Computed values

Crystal  Space group  Functional  Equilibrium volume at room temperature (r2SCAN + phonons) [Å^3/atom]  lab value
Ga₂TeS₂  I4₁md  r²SCAN, at 300 K with vibrations  26.33  -
MgAl2S4  Imma  r²SCAN, at 300 K with vibrations  23.38  MgAl2S4 (Pnma): volume 19.10 Å³/atom (diffraction)